Q: What does DFT (r2SCAN) give for Hf2FeAl3 (P63/mmc)?
A: The cell volume per atom is 16.4 Å3/atom.

Task: estimate the PET-OMat-S (machine-learned potential) result for orthorhombic Nb3 Pb1 (Cmcm, No. 63).
Answer: cell volume per atom 19.8 Å3/atom
When Nb3 Pb1 (Pm-3n) is measured, the volume is 18.30 Å³/atom (diffraction).

Q: What does hybrid DFT (HSE06) give for monoclinic Fe1 Se2 Tl1 (C2/m, No. 12) (-3% uniaxial strain parallel to [010]) (remark: not the ground state; doubtful)?
A: The cell volume per atom is 25.8 Å3/atom.
When unstrained Fe1 Se2 Tl1 (C2/m) is measured, the volume is 25.75 Å³/atom (diffraction).

Q: What does DFT (r2SCAN) give for Sr3CaMn2O5S2 (I-4m2)?
A: The cell volume per atom is 16.6 Å3/atom.

Task: estimate the DFT (r2SCAN) result for anatase-type ZrO$_2$ (-1.2% (110) biaxial strain).
Answer: cell volume per atom 14.3 Å3/atom
In the lab, unstrained ZrO2 (P21/c) shows a volume of 11.88 Å³/atom (diffraction).

Q: What does DFT (r2SCAN) give for hexagonal Au1 Si3 Sr2 (P6/mmm, No. 191)?
A: The cell volume per atom is 23.6 Å3/atom.

Task: estimate the DFT (PBEsol) result for Mg3Hg3Se4Te2 (P3m1).
Answer: cell volume per atom 29.6 Å3/atom

Task: estimate the DFT (r2SCAN) result for hexagonal B1 Ir1 (P$\bar{6}$m2, No. 187).
Answer: cell volume per atom 10.8 Å3/atom

Q: What does DFT (r2SCAN) give for monoclinic Ag4 Au2 La3 (C2/m, No. 12)?
A: The cell volume per atom is 24.5 Å3/atom.

Q: What does DFT (r2SCAN) give for rhombohedral Ba1 Ca6 O17 P4 (R$\bar{3}$m, No. 166)?
A: The cell volume per atom is 13.0 Å3/atom.
As measured, Ba1 Ca6 O17 P4 (C2/m) has a volume of 13.06 Å³/atom (294 K, diffraction).

Task: estimate the optB88-vdW result for rhombohedral Ba1 Pd2 Zn1 (R$\bar{3}$m, No. 166).
Answer: cell volume per atom 24.0 Å3/atom

Task: estimate the rev-vdW-DF2 result for rhombohedral Ca1 P1 S3 (R$\bar{3}$, No. 148).
Answer: cell volume per atom 23.5 Å3/atom

Q: What does DFT (r2SCAN) give for orthorhombic Cr1 V1 W1 (Fmm2, No. 42)?
A: The cell volume per atom is 13.4 Å3/atom.

Q: What does DFT (r2SCAN) give for tetragonal Ba1 Sc2 Sn3 (I4/mmm, No. 139)?
A: The cell volume per atom is 30.5 Å3/atom.

Task: estimate the DFT (r2SCAN) result for trigonal C2 S2 Sc1 Ti3 (P3m1, No. 156).
Answer: cell volume per atom 13.1 Å3/atom

Q: What does hybrid DFT (HSE06) give for orthorhombic Ga6 Mn1 Ni5 (Immm, No. 71) (-2% (001) biaxial strain) (remark: not the ground state; doubtful: it relaxed to a cell whose proportions differ from the given one's by over 8%)?
A: The cell volume per atom is 12.3 Å3/atom.

Task: estimate the DFT (r2SCAN) result for monoclinic Cs1 Se2 Tl1 (C2/c, No. 15).
Answer: cell volume per atom 39.5 Å3/atom

Q: What does DFT (PBEsol) give for orthorhombic Bi3 Co1 Mn1 (Cmmm, No. 65)?
A: The cell volume per atom is 22.8 Å3/atom.

Q: What does r2SCAN+rVV10 give for triclinic Cl8 Hf1 Li2 Sr1 (P$\bar{1}$, No. 2)?
A: The cell volume per atom is 25.8 Å3/atom.

Task: estimate the DFT (r2SCAN) result for triclinic Ge1 Nb2 P7 Ta2 (P1, No. 1).
Answer: cell volume per atom 16.3 Å3/atom

Task: estimate the DFT (r2SCAN) result for CsOH·2H2O (Pca21).
Answer: cell volume per atom 11.2 Å3/atom
In experiments on it, the volume is 11.31 Å³/atom (diffraction).

Task: estimate the DFT (PBEsol) result for orthorhombic Na2 P1 Pd1 (Cmcm, No. 63).
Answer: cell volume per atom 20.0 Å3/atom

Q: What does r2SCAN0 give for C15 ZrZn$_2$?
A: The cell volume per atom is 16.7 Å3/atom.
When it is measured, the volume is 16.86 Å³/atom (diffraction).

Task: estimate the DFT (r2SCAN) result for Ca3Cu4Al4 (I-43m).
Answer: cell volume per atom 19.9 Å3/atom